With r2SCAN, we obtain for BaLaCuO4 (I4mm) a maximum local magnetic moment of 0.74 μB, a saturation magnetization of 0.00 T and an E(lowest non-FM order) − E(FM) of -142 meV per magnetic atom. With r2SCAN, we obtain for Na3Mg2MnSe6 (C2/m) (remark: the magnetic order is undecided) a maximum local magnetic moment of 3.38 μB, a saturation magnetization of 0.12 T, a modulus of the electron spin polarization P(E_F) of 27 % and an E(lowest non-FM order) − E(FM) of 1 meV per magnetic atom. With r2SCAN, we obtain for Sc2VH6 (Immm) a maximum local magnetic moment of 1.27 μB, a saturation magnetization of 0.00 T, a modulus of the electron spin polarization P(E_F) of 0.0 % and an E(lowest non-FM order) − E(FM) of -78 meV per magnetic atom. With r2SCAN+rVV10, we obtain for orthorhombic CoTe2 (Pnnm) a maximum local magnetic moment of 1.15 μB, a saturation magnetization of 0.18 T, a modulus of the electron spin polarization P(E_F) of 100 % and an E(lowest non-FM order) − E(FM) of 87 meV per magnetic atom. Calculations on GdRu2Ge2 (I4/mmm) with r2SCAN yield a maximum local magnetic moment of 7.11 μB, a saturation magnetization of 0.94 T, a modulus of the electron spin polarization P(E_F) of 9 % and an E(lowest non-FM order) − E(FM) of 2 meV per magnetic atom. Experiment gives GdRu2Ge2 (I4/mmm) a saturation moment per atom of 1.4 μB (in a saturating field, 2 K, vibrating-sample magnetometry). Calculations on CmBr3 (Cmcm) with r2SCAN+rVV10 yield a maximum local magnetic moment of 6.77 μB, a saturation magnetization of 0.00 T and an E(lowest non-FM order) − E(FM) of -2 meV per magnetic atom. Calculations on Rb3CoO3I (P63/m) with r2SCAN+U+rVV10 (remark: the magnetic order is undecided) yield a maximum local magnetic moment of 1.00 μB, a saturation magnetization of 0.06 T and an E(lowest non-FM order) − E(FM) of 0.0 meV per magnetic atom. Calculations on Rb2CuNiF6 (P4/mbm) with r2SCAN+U yield a maximum local magnetic moment of 1.74 μB, a saturation magnetization of 0.00 T and an E(lowest non-FM order) − E(FM) of -44 meV per magnetic atom. With r2SCAN, we obtain for YMn2B2 (I4/mmm) a maximum local magnetic moment of 2.94 μB, a saturation magnetization of 0.00 T, a modulus of the electron spin polarization P(E_F) of 0.0 % and an E(lowest non-FM order) − E(FM) of -69 meV per magnetic atom. With r2SCAN, we obtain for GdPtP (P-6m2) a maximum local magnetic moment of 7.09 μB, a saturation magnetization of 1.45 T, a modulus of the electron spin polarization P(E_F) of 16 % and an E(lowest non-FM order) − E(FM) of 22 meV per magnetic atom. Calculations on nickel(II) iodate (P21) with r2SCAN+rVV10 yield a maximum local magnetic moment of 1.65 μB, a saturation magnetization of 0.00 T and an E(lowest non-FM order) − E(FM) of -1 meV per magnetic atom. Calculations on Li3SrMnN3 (R-3) with r2SCAN yield a maximum local magnetic moment of 1.70 μB, a saturation magnetization of 0.00 T and an E(lowest non-FM order) − E(FM) of -90 meV per magnetic atom. Calculations on Li4Cr2TcO7 (P-1) with r2SCAN+rVV10 yield a maximum local magnetic moment of 2.31 μB, a saturation magnetization of 0.00 T and an E(lowest non-FM order) − E(FM) of -107 meV per magnetic atom. With r2SCAN, we obtain for Ca2YN2 (P-3m1) a maximum local magnetic moment of 0.03 μB, a saturation magnetization of 0.04 T and a modulus of the electron spin polarization P(E_F) of 22 %. Calculations on manganese hexafluorosilicate (Fm-3m) with r2SCAN yield a maximum local magnetic moment of 4.27 μB, a saturation magnetization of 0.00 T and an E(lowest non-FM order) − E(FM) of -2.4 meV per magnetic atom. Calculations on BaCo2(PO4)2·H2O (C2) with r2SCAN yield a maximum local magnetic moment of 2.54 μB, a saturation magnetization of 0.00 T and an E(lowest non-FM order) − E(FM) of -12 meV per magnetic atom. With r2SCAN, we obtain for KV2F6 (P4/mmm) (remark: the magnetic order is undecided) a maximum local magnetic moment of 1.86 μB, a saturation magnetization of 0.46 T, a modulus of the electron spin polarization P(E_F) of 100 % and an E(lowest non-FM order) − E(FM) of 2 meV per magnetic atom. With r2SCAN, we obtain for TlMoF4 (C2) a maximum local magnetic moment of 1.23 μB, a saturation magnetization of 0.00 T and an E(lowest non-FM order) − E(FM) of -169 meV per magnetic atom. With r2SCAN, we obtain for Ti4Al3C2 (P3m1) (remark: the magnetic order is undecided) a maximum local magnetic moment of 0.28 μB, a saturation magnetization of 0.04 T, a modulus of the electron spin polarization P(E_F) of 24 % and an E(lowest non-FM order) − E(FM) of 1 meV per magnetic atom. Calculations on NaZrS2 (P63/mmc) with PBE yield a maximum local magnetic moment of 0.32 μB, a saturation magnetization of 0.10 T, a modulus of the electron spin polarization P(E_F) of 44 % and an E(lowest non-FM order) − E(FM) of 3 meV per magnetic atom. Calculations on YbSb2O4Cl (Pnc2) with r2SCAN (remark: the magnetic order is undecided) yield a maximum local magnetic moment of 0.91 μB, a saturation magnetization of 0.09 T and an E(lowest non-FM order) − E(FM) of 0.0 meV per magnetic atom. With HSE06, we obtain for Cs2CrSnCl6 (I4/mmm) a maximum local magnetic moment of 3.48 μB, a saturation magnetization of 0.15 T and an E(lowest non-FM order) − E(FM) of -1 meV per magnetic atom. With r2SCAN+U+rVV10, we obtain for Sr2Co2O5 (Pmc21) a maximum local magnetic moment of 2.83 μB, a saturation magnetization of 0.00 T and an E(lowest non-FM order) − E(FM) of -172 meV per magnetic atom. As measured, SrCoO2.5 (Ima2) has an ordered moment of 3.12 μB (for Co, give or take 0.13, the larger of two, on the octahedral site, at 10 K, by neutron diffraction, on a powder). With r2SCAN+U, we obtain for Mn2Fe3VO8 (C2/m) a maximum local magnetic moment of 4.07 μB, a saturation magnetization of 1.21 T and an E(lowest non-FM order) − E(FM) of 1.3 meV per magnetic atom. With r2SCAN+U, we obtain for MnTcO3 (R32) a maximum local magnetic moment of 4.09 μB, a saturation magnetization of 0.00 T and an E(lowest non-FM order) − E(FM) of -187 meV per magnetic atom. Calculations on α-manganese dioxide with r2SCAN+U yield a maximum local magnetic moment of 2.59 μB, a saturation magnetization of 0.00 T and an E(lowest non-FM order) − E(FM) of -21 meV per magnetic atom. In the lab, MnO2 (rutile, P42/mnm) shows an ordered moment of 2.34 μB (for Mn, neutron scattering). Calculations on Nb2Mn3Ga (P63/mmc) with PBE yield a maximum local magnetic moment of 1.38 μB, a saturation magnetization of 0.00 T, a modulus of the electron spin polarization P(E_F) of 0.0 % and an E(lowest non-FM order) − E(FM) of -10 meV per magnetic atom. Calculations on GdBiCuO4 (I4mm) with r2SCAN+rVV10 yield a maximum local magnetic moment of 6.87 μB, a saturation magnetization of 0.00 T and an E(lowest non-FM order) − E(FM) of -42 meV per magnetic atom. Calculations on Ca2CrRuO6 (R-3) with r2SCAN yield a maximum local magnetic moment of 2.15 μB, a saturation magnetization of 0.00 T and an E(lowest non-FM order) − E(FM) of -235 meV per magnetic atom. Calculations on Ba6Fe2O9 (Cmmm) with r2SCAN+U yield a maximum local magnetic moment of 3.73 μB, a saturation magnetization of 0.00 T and an E(lowest non-FM order) − E(FM) of -209 meV per magnetic atom. Calculations on KFeTi2Se4 (R-3m) with r2SCAN yield a maximum local magnetic moment of 3.14 μB, a saturation magnetization of 0.07 T and a modulus of the electron spin polarization P(E_F) of 100 %. Calculations on Mn5Cl8 (R-3m) with r2SCAN+U+rVV10 yield a maximum local magnetic moment of 4.48 μB, a saturation magnetization of 0.00 T, a modulus of the electron spin polarization P(E_F) of 0.0 % and an E(lowest non-FM order) − E(FM) of -27 meV per magnetic atom.